| Crystal | Space group | Functional | Remark | Result | experiment |
|---|---|---|---|---|---|
| Sr | Fm-3m | PBE+D3 | - | speed of sound for longitudinal waves 2.81 km/s; transverse acoustic velocity 1.60 km/s; Θ<sub>D</sub> 130 K | longitudinal speed of sound 2780 m/s (293 K), transverse speed of sound 1.45 km/s, Debye temperature 148 K (calorimetric, low temperature) |
| SiBO<sub>x</sub> glass (Si:B = 85:15) | - | r2SCAN+rVV10 | a learned potential made the glass | longitudinal acoustic (LA) sound velocity v<sub>LA</sub> 5.36 km/s; S-wave velocity 3.22 km/s | - |
| Si-Ba-B-O-N glass (cation ratio Si:Ba:B = 56:34:10, N/(N+O) = 0.25) | - | r2SCAN+rVV10 | a learned potential made the glass | longitudinal acoustic (LA) sound velocity v<sub>LA</sub> 4.67 km/s; S-wave velocity 2.52 km/s | - |
| B<sub>0.7</sub>Ca<sub>0.3</sub>O<sub>x</sub> glass | - | r2SCAN+rVV10 | a learned potential made the glass | longitudinal acoustic (LA) sound velocity v<sub>LA</sub> 5.76 km/s; S-wave velocity 3.06 km/s | - |
| tetragonal YLF | - | rVV10 | - | speed of sound for longitudinal waves 5.74 km/s; transverse acoustic velocity 2.92 km/s; Θ<sub>D</sub> 421 K | - |
| B<sub>0.52</sub>Si<sub>0.48</sub>O<sub>x</sub> glass | - | r2SCAN+rVV10 | a learned potential made the glass | longitudinal acoustic (LA) sound velocity v<sub>LA</sub> 4.85 km/s; S-wave velocity 2.87 km/s | - |
| amorphous Si50B22Mg18Al10 oxynitride with 20% N | - | r2SCAN+rVV10 | a learned potential made the glass | longitudinal acoustic (LA) sound velocity v<sub>LA</sub> 6.58 km/s; S-wave velocity 3.77 km/s | - |